Measured properties

Co3W3C (E9_3, Fd-3m, 112 atoms per cell) by measurement -> volume of the unit cell 1360 Å³
TbGeRh (Pnma, Z = 4, diffraction) by measurement -> volume of the unit cell 227 Å³
Rb2MoSeO6 (Pnma, 40 atoms per cell, diffraction) by measurement -> volume of the unit cell 696 Å³
Pu5Rh3 (P4/ncc, Z = 4, diffraction) by measurement -> volume of the unit cell 721 Å³
AgH4C2SN2 (P-1, 20 atoms per cell, 293 K, diffraction) by measurement -> volume of the unit cell 244 Å³
BaFe12O19 (magnetoplumbite, P63/mmc, 64 atoms per cell) by measurement -> volume of the unit cell 697 Å³
CuNiSb2 (P-3m1, 4 atoms per cell, diffraction) by measurement -> volume of the unit cell 73 Å³
Cu2O (cubic cuprite, Pn-3m, 6 atoms per cell, single crystal, 300 K, single-crystal synchrotron XRD) by measurement -> volume of the unit cell 78 Å³
H3C2N (P21/c, Z = 4, 201 K, diffraction) by measurement -> volume of the unit cell 265 Å³
BeNi (CsCl type, Pm-3m, 2 atoms per cell, 298 K) by measurement -> volume of the unit cell 18 Å³
Ca13Ge22Au50 (Im-3, Z = 2, 293 K, diffraction) by measurement -> volume of the unit cell 3160 Å³
Be (P63/mmc, 2 atoms per cell, 298 K, diffraction) by measurement -> volume of the unit cell 16 Å³
RbIO4 (scheelite type, I41/a, 24 atoms per cell) by measurement -> volume of the unit cell 457 Å³
V3Ga (Pm-3n, Z = 2, powder) by measurement -> volume of the unit cell 112 Å³
SrIrO3 (orthorhombic perovskite (GdFeO3-type), Pnma, 20 atoms per cell, powder, diffraction) by measurement -> volume of the unit cell 245 Å³
PdSe2 (Pbca, Z = 4, powder) by measurement -> volume of the unit cell 259 Å³